DFT results

Calculations on Tl4Mo5O17 [P-1] with HSE yield a calculated direct band gap of 3.31 eV, a calculated fundamental gap including spin–orbit effects of 3.24 eV and a calculated smallest direct gap including spin–orbit coupling (SOC) of 3.30 eV.

With r²SCAN, we obtain for Sr2Ca2P2O [I4/mmm] a calculated direct band gap of 1.51 eV.

With HSE06+D3, we obtain for Ga3Se2S [C2/m] a calculated direct band gap of 2.70 eV, a theoretical density of 4.79 g/cm3 and an energy above the convex hull of competing phases of 29 meV atom⁻¹.

Calculations on Cr2RhPuO8 [Cmmm] with r²SCAN+U yield a calculated direct band gap of 0.10 eV and a calculated fundamental gap including spin–orbit effects of 0.10 eV.

With r²SCAN+rVV10, we obtain for RbBiSnBr6 [P312] a calculated direct band gap of 2.72 eV and a calculated fundamental gap including spin–orbit effects of 1.88 eV.

Calculations on Ba2SrSc2O6 [I4/mmm] with r²SCAN yield a calculated direct band gap of 3.03 eV.

With r²SCAN+rVV10, we obtain for BaCaCdBi2 [Cmc2_1] a calculated direct band gap of 0.42 eV and a calculated fundamental gap including spin–orbit effects of 0.00 eV.

Calculations on Cs2Ba3(P2O7)2 [P2_12_12_1] (r²SCAN-relaxed geometry) with HSE06 with spin-orbit coupling yield a calculated direct band gap of 6.59 eV.

With HSE, we obtain for CuBe2InTe4 [I-4] a calculated direct band gap of 1.80 eV and a calculated fundamental gap including spin–orbit effects of 1.40 eV.

Calculations on PbLuCuSe2S [Pnma] with HSE yield a calculated direct band gap of 2.24 eV, a calculated fundamental gap including spin–orbit effects of 1.67 eV, a theoretical density of 7.54 g/cm3 and an energy above the convex hull of competing phases of 23 meV atom⁻¹.

Calculations on Na6HF5 [C2/m] with HSE yield a calculated direct band gap of 6.96 eV and a calculated fundamental gap including spin–orbit effects of 6.81 eV.

With HSE, we obtain for RbIrS2 [R-3m] a calculated direct band gap of 2.49 eV.

With r²SCAN+U+rVV10, we obtain for V6O5F19 [P1] a calculated direct band gap of 1.81 eV.

With GW (G0W0@r²SCAN), we obtain for Al2TeSe4 [I4/m] a calculated direct band gap of 2.89 eV, a Z_VBM of 0.77, a Z(CBM) of 0.78, a calculated fundamental gap including spin–orbit effects of 2.42 eV and a calculated smallest direct gap including spin–orbit coupling (SOC) of 2.78 eV.

Calculations on KAcSnO4 [I4mm] with HSE yield a calculated direct band gap of 4.85 eV, a calculated fundamental gap including spin–orbit effects of 4.47 eV and a calculated smallest direct gap including spin–orbit coupling (SOC) of 4.73 eV.

Calculations on NaCa3Al5SiO13 [P1] with HSE yield a calculated direct band gap of 5.14 eV.

Calculations on Tb2Ti2O5S2 [I4/mmm] with GW (G0W0@r²SCAN) (remark: 4f levels left out) yield a calculated direct band gap of 2.51 eV, a Z_VBM of 0.78 and a Z(CBM) of 0.74.

Calculations on YCdSnSbO7 [Imma] with HSE yield a calculated direct band gap of 3.84 eV.

Calculations on Bi2PdZrO6 [C2] with HSE yield a calculated direct band gap of 2.78 eV, a calculated fundamental gap including spin–orbit effects of 2.47 eV and a calculated smallest direct gap including spin–orbit coupling (SOC) of 2.63 eV.

Calculations on ZnAl2Se4 [I-4] with r²SCAN yield a calculated direct band gap of 2.87 eV. As measured, it has a band gap of 3.52 eV (13 K, optical energy gap).

Calculations on FeTaO4 [C2/m] with HSE yield a calculated direct band gap of 3.96 eV and a calculated fundamental gap including spin–orbit effects of 3.83 eV.

Calculations on Ca2Fe(PO4)2·4H2O [P-1] with HSE yield a calculated direct band gap of 4.46 eV.

Calculations on NaCa3RuO6 [R-3c] with HSE yield a calculated direct band gap of 2.85 eV.

Calculations on Ba3Tb2P4S16 [Pbcn] with SCAN (remark: 4f levels left out) yield a calculated direct band gap of 2.76 eV.